crystal  symmetry  system  theory  result  measured
dolomite-type SrB2SnO6  R-3  -  PBEsol  lowest zone-centre optic mode frequency (negative when imaginary) 117.0 1/cm; mean coefficient of linear thermal expansion at T = 300 K 4.034 ×10⁻⁶ K⁻¹; average Grüneisen parameter at 300 K 0.570; molar heat capacity at constant pressure and 300 K 163.1 J/(mol K); entropy (298.15 K) 170.8 J/(mol K)  -
wolframite-type scandium tantalate (ScTaO4)  P2/c  -  PET-OMAD-S (machine-learned potential)  lowest zone-centre optic mode frequency (negative when imaginary) 112.1 1/cm; mean coefficient of linear thermal expansion at T = 300 K 4.043 ×10⁻⁶ K⁻¹; average Grüneisen parameter at 300 K 0.781; molar heat capacity at constant pressure and 300 K 113.58 J/(mol K); entropy (298.15 K) 108.72 J/(mol K)  -
Co$_{2}$ZrSi$_{2}$  I4/mmm  at 20 GPa  PBEsol  lowest zone-centre optic mode frequency (negative when imaginary) 208.0 1/cm; mean coefficient of linear thermal expansion at T = 300 K 4.854 ×10⁻⁶ K⁻¹; average Grüneisen parameter at 300 K 1.463; molar heat capacity at constant pressure and 300 K 103.40 J/(mol K); entropy (298.15 K) 100.00 J/(mol K)  -
GeSi$_{3}$  R3m  -  PET-OMAD-S (machine-learned potential)  lowest zone-centre optic mode frequency (negative when imaginary) 84.45 1/cm; mean coefficient of linear thermal expansion at T = 300 K 3.380 ×10⁻⁶ K⁻¹; linear thermal expansion coefficient perpendicular to the c axis at 300 K 3.222 ×10⁻⁶ K⁻¹; linear thermal expansion coefficient parallel to the c axis at 300 K 3.695 ×10⁻⁶ K⁻¹; average Grüneisen parameter at 300 K 0.495; molar heat capacity at constant pressure and 300 K 83.68 J/(mol K)  -
fluorite CdF2  Fm-3m  -  PET-OMAD-S (machine-learned potential)  lowest zone-centre optic mode frequency (negative when imaginary) 217.8 1/cm; mean coefficient of linear thermal expansion at T = 300 K 18.88 ×10⁻⁶ K⁻¹; average Grüneisen parameter at 300 K 2.104; molar heat capacity at constant pressure and 300 K 69.96 J/(mol K); entropy (298.15 K) 85.59 J/(mol K)  linear thermal expansion coefficient = 22 10⁻⁶/K (fluorite, single crystal, 295 K), Grüneisen parameter = 2.45, heat capacity = 66.9 J/(mol K) (298.15 K), standard entropy = 77 J/(mol K) (298 K)
delta′-LiAl3  Pm-3m  -  PBEsol  lowest zone-centre optic mode frequency (negative when imaginary) 214.8 1/cm; mean coefficient of linear thermal expansion at T = 300 K 18.12 ×10⁻⁶ K⁻¹; average Grüneisen parameter at 300 K 1.576; molar heat capacity at constant pressure and 300 K 91.92 J/(mol K); entropy (298.15 K) 97.64 J/(mol K)  -
YRu$_{2}$P$_{2}$  I4/mmm  -  PBEsol  lowest zone-centre optic mode frequency (negative when imaginary) 113.3 1/cm; mean coefficient of linear thermal expansion at T = 300 K 8.290 ×10⁻⁶ K⁻¹; average Grüneisen parameter at 300 K 1.841; molar heat capacity at constant pressure and 300 K 113.15 J/(mol K); entropy (298.15 K) 130.75 J/(mol K)  -
CuAl3  P4/mmm  -  PBEsol  lowest zone-centre optic mode frequency (negative when imaginary) 93.08 1/cm; mean coefficient of linear thermal expansion at T = 300 K 17.63 ×10⁻⁶ K⁻¹; linear thermal expansion coefficient perpendicular to the c axis at 300 K 17.85 ×10⁻⁶ K⁻¹; linear thermal expansion coefficient parallel to the c axis at 300 K 17.18 ×10⁻⁶ K⁻¹; average Grüneisen parameter at 300 K 2.000; molar heat capacity at constant pressure and 300 K 95.04 J/(mol K)  -
fluorite-type PtGa2  Fm-3m  -  PBEsol  lowest zone-centre optic mode frequency (negative when imaginary) 166.8 1/cm; mean coefficient of linear thermal expansion at T = 300 K 10.08 ×10⁻⁶ K⁻¹; average Grüneisen parameter at 300 K 1.700; molar heat capacity at constant pressure and 300 K 73.89 J/(mol K); entropy (298.15 K) 118.47 J/(mol K)  -
LiMgPdSn  F-43m  -  PET-OMAD-S (machine-learned potential)  lowest zone-centre optic mode frequency (negative when imaginary) 128.6 1/cm; mean coefficient of linear thermal expansion at T = 300 K 18.27 ×10⁻⁶ K⁻¹; average Grüneisen parameter at 300 K 1.848; molar heat capacity at constant pressure and 300 K 94.36 J/(mol K); entropy (298.15 K) 129.12 J/(mol K)  -
CdZnSe$_{2}$  R3m  -  PET-OMAD-S (machine-learned potential)  lowest zone-centre optic mode frequency (negative when imaginary) 42.45 1/cm; mean coefficient of linear thermal expansion at T = 300 K 6.046 ×10⁻⁶ K⁻¹; average Grüneisen parameter at 300 K 0.634; molar heat capacity at constant pressure and 300 K 95.92 J/(mol K); entropy (298.15 K) 158.32 J/(mol K)  -
CaPd$_{2}$P$_{2}$  I4/mmm  -  PET-OMAD-S (machine-learned potential)  lowest zone-centre optic mode frequency (negative when imaginary) 78.16 1/cm; mean coefficient of linear thermal expansion at T = 300 K 14.12 ×10⁻⁶ K⁻¹; average Grüneisen parameter at 300 K 2.140; molar heat capacity at constant pressure and 300 K 117.80 J/(mol K); entropy (298.15 K) 157.60 J/(mol K)  -
xenotime-type lutetium arsenate (LuAsO4)  -  -  PBEsol  lowest zone-centre optic mode frequency (negative when imaginary) 85.47 1/cm; mean coefficient of linear thermal expansion at T = 300 K 3.823 ×10⁻⁶ K⁻¹; average Grüneisen parameter at 300 K 0.669; molar heat capacity at constant pressure and 300 K 111.90 J/(mol K); entropy (298.15 K) 120.66 J/(mol K)  -
otavite (CdCO3)  R-3c  -  PET-OMAD-S (machine-learned potential)  lowest zone-centre optic mode frequency (negative when imaginary) 89.21 1/cm; mean coefficient of linear thermal expansion at T = 300 K 10.24 ×10⁻⁶ K⁻¹; average Grüneisen parameter at 300 K 1.208; molar heat capacity at constant pressure and 300 K 82.25 J/(mol K); entropy (298.15 K) 97.95 J/(mol K)  linear thermal expansion coefficient = 18.98 10⁻⁶/K (calcite type, along c, 298 K), heat capacity = 82.39 J/(mol K) (G0_2 (calcite type), 298.15 K), standard entropy = 105 J/(mol K) (298 K)
CO2  I-42d  -  PBEsol  lowest zone-centre optic mode frequency (negative when imaginary) 341.8 1/cm; mean coefficient of linear thermal expansion at T = 300 K 4.052 ×10⁻⁶ K⁻¹; linear thermal expansion coefficient perpendicular to the c axis at 300 K 5.345 ×10⁻⁶ K⁻¹; linear thermal expansion coefficient parallel to the c axis at 300 K 1.466 ×10⁻⁶ K⁻¹; average Grüneisen parameter at 300 K 0.708; molar heat capacity at constant pressure and 300 K 33.66 J/(mol K)  -
In$_{2}$GaAlN$_{4}$  P$\bar{4}$2m  -  PBEsol  lowest zone-centre optic mode frequency (negative when imaginary) 122.5 1/cm; mean coefficient of linear thermal expansion at T = 300 K 3.683 ×10⁻⁶ K⁻¹; average Grüneisen parameter at 300 K 0.772; molar heat capacity at constant pressure and 300 K 146.16 J/(mol K); entropy (298.15 K) 145.76 J/(mol K)  -
C15 NaPt$_{2}$  Fd$\bar{3}$m  -  PET-OMAD-S (machine-learned potential)  lowest zone-centre optic mode frequency (negative when imaginary) 72.37 1/cm; mean coefficient of linear thermal expansion at T = 300 K 9.280 ×10⁻⁶ K⁻¹; average Grüneisen parameter at 300 K 1.683; molar heat capacity at constant pressure and 300 K 72.69 J/(mol K); entropy (298.15 K) 111.81 J/(mol K)  -
HfNiSi  F-43m  -  PBEsol  lowest zone-centre optic mode frequency (negative when imaginary) 245.5 1/cm; mean coefficient of linear thermal expansion at T = 300 K 6.899 ×10⁻⁶ K⁻¹; average Grüneisen parameter at 300 K 1.461; molar heat capacity at constant pressure and 300 K 67.71 J/(mol K); entropy (298.15 K) 79.53 J/(mol K)  -
niobium phosphide (NbP)  I4$_{1}$md  -  PET-OMAD-S (machine-learned potential)  lowest zone-centre optic mode frequency (negative when imaginary) 169.6 1/cm; mean coefficient of linear thermal expansion at T = 300 K 6.802 ×10⁻⁶ K⁻¹; average Grüneisen parameter at 300 K 1.545; molar heat capacity at constant pressure and 300 K 43.72 J/(mol K); entropy (298.15 K) 45.40 J/(mol K)  -
Pb$_{3}$CdTe$_{4}$  R$\bar{3}$m  -  PBEsol  lowest zone-centre optic mode frequency (negative when imaginary) 40.70 1/cm; mean coefficient of linear thermal expansion at T = 300 K 19.08 ×10⁻⁶ K⁻¹; average Grüneisen parameter at 300 K 2.115; molar heat capacity at constant pressure and 300 K 204.56 J/(mol K); entropy (298.15 K) 430.16 J/(mol K)  -
LuNi2B2C  I4/mmm  -  PBEsol  lowest zone-centre optic mode frequency (negative when imaginary) 110.8 1/cm; mean coefficient of linear thermal expansion at T = 300 K 6.902 ×10⁻⁶ K⁻¹; average Grüneisen parameter at 300 K 1.391; molar heat capacity at constant pressure and 300 K 115.08 J/(mol K); entropy (298.15 K) 123.78 J/(mol K)  -
L12 ScGa3  Pm-3m  -  PBEsol  lowest zone-centre optic mode frequency (negative when imaginary) 133.3 1/cm; mean coefficient of linear thermal expansion at T = 300 K 17.78 ×10⁻⁶ K⁻¹; average Grüneisen parameter at 300 K 1.850; molar heat capacity at constant pressure and 300 K 98.76 J/(mol K); entropy (298.15 K) 140.04 J/(mol K)  -
TiW$_{2}$  I4/mmm  -  PBEsol  lowest zone-centre optic mode frequency (negative when imaginary) 157.7 1/cm; mean coefficient of linear thermal expansion at T = 300 K 5.717 ×10⁻⁶ K⁻¹; average Grüneisen parameter at 300 K 1.538; molar heat capacity at constant pressure and 300 K 72.45 J/(mol K); entropy (298.15 K) 95.43 J/(mol K)  -
hcp Hf  P63/mmc  at 1.5 GPa  PBEsol  lowest zone-centre optic mode frequency (negative when imaginary) 78.18 1/cm; mean coefficient of linear thermal expansion at T = 300 K 6.017 ×10⁻⁶ K⁻¹; average Grüneisen parameter at 300 K 1.109; molar heat capacity at constant pressure and 300 K 25.14 J/(mol K); entropy (298.15 K) 44.60 J/(mol K)  Hf (P63/mmc) at ambient pressure: linear thermal expansion coefficient = 5.9 10⁻⁶/K (polycrystal, 298 K, CRC Handbook value), Grüneisen parameter = 0.98; Hf (hcp, P63/mmc) at ambient pressure: heat capacity = 26.1 J/(mol K) (293 K); Hf (hexagonal, P63/mmc) at ambient pressure: standard entropy = 43.5 J/(mol K) (298 K)
InGa$_{2}$PAs$_{2}$  I$\bar{4}$m2  -  PBEsol  lowest zone-centre optic mode frequency (negative when imaginary) 55.50 1/cm; mean coefficient of linear thermal expansion at T = 300 K 5.592 ×10⁻⁶ K⁻¹; average Grüneisen parameter at 300 K 0.703; molar heat capacity at constant pressure and 300 K 138.84 J/(mol K); entropy (298.15 K) 198.24 J/(mol K)  -
RhGa  P2$_{1}$3  -  PBEsol  lowest zone-centre optic mode frequency (negative when imaginary) 111.0 1/cm; mean coefficient of linear thermal expansion at T = 300 K 9.594 ×10⁻⁶ K⁻¹; average Grüneisen parameter at 300 K 2.006; molar heat capacity at constant pressure and 300 K 47.82 J/(mol K); entropy (298.15 K) 64.26 J/(mol K)  -
BeZnS$_{2}$  R3m  -  PET-OMAD-S (machine-learned potential)  lowest zone-centre optic mode frequency (negative when imaginary) 108.8 1/cm; mean coefficient of linear thermal expansion at T = 300 K 6.423 ×10⁻⁶ K⁻¹; linear thermal expansion coefficient perpendicular to the c axis at 300 K 6.998 ×10⁻⁶ K⁻¹; linear thermal expansion coefficient parallel to the c axis at 300 K 5.274 ×10⁻⁶ K⁻¹; average Grüneisen parameter at 300 K 0.782; molar heat capacity at constant pressure and 300 K 82.80 J/(mol K)  -
SrB6  Pm-3m  -  PET-OMAD-S (machine-learned potential)  lowest zone-centre optic mode frequency (negative when imaginary) 209.1 1/cm; mean coefficient of linear thermal expansion at T = 300 K 5.518 ×10⁻⁶ K⁻¹; average Grüneisen parameter at 300 K 0.995; molar heat capacity at constant pressure and 300 K 97.37 J/(mol K); entropy (298.15 K) 78.26 J/(mol K)  linear thermal expansion coefficient = 6.7 10⁻⁶/K (CaB6 type)
2H delafossite silver aluminate (AgAlO2)  -  -  PBEsol  lowest zone-centre optic mode frequency (negative when imaginary) 48.60 1/cm; mean coefficient of linear thermal expansion at T = 300 K 7.205 ×10⁻⁶ K⁻¹; linear thermal expansion coefficient perpendicular to the c axis at 300 K 9.010 ×10⁻⁶ K⁻¹; linear thermal expansion coefficient parallel to the c axis at 300 K 3.595 ×10⁻⁶ K⁻¹; average Grüneisen parameter at 300 K 1.303; molar heat capacity at constant pressure and 300 K 74.20 J/(mol K)  -
CaCu5-type YCu$_{5}$  -  -  PET-OMAD-S (machine-learned potential)  lowest zone-centre optic mode frequency (negative when imaginary) 39.57 1/cm; mean coefficient of linear thermal expansion at T = 300 K 12.45 ×10⁻⁶ K⁻¹; average Grüneisen parameter at 300 K 1.527; molar heat capacity at constant pressure and 300 K 144.84 J/(mol K); entropy (298.15 K) 213.78 J/(mol K)  -
HgMgS2  R3m  -  PBEsol  lowest zone-centre optic mode frequency (negative when imaginary) 43.35 1/cm; mean coefficient of linear thermal expansion at T = 300 K 3.270 ×10⁻⁶ K⁻¹; average Grüneisen parameter at 300 K 0.364; molar heat capacity at constant pressure and 300 K 91.04 J/(mol K); entropy (298.15 K) 137.96 J/(mol K)  -
InAl$_{2}$P$_{2}$As  P3m1  -  PBEsol  lowest zone-centre optic mode frequency (negative when imaginary) 54.16 1/cm; mean coefficient of linear thermal expansion at T = 300 K 3.125 ×10⁻⁶ K⁻¹; linear thermal expansion coefficient perpendicular to the c axis at 300 K 2.873 ×10⁻⁶ K⁻¹; linear thermal expansion coefficient parallel to the c axis at 300 K 3.629 ×10⁻⁶ K⁻¹; average Grüneisen parameter at 300 K 0.436; molar heat capacity at constant pressure and 300 K 131.58 J/(mol K)  -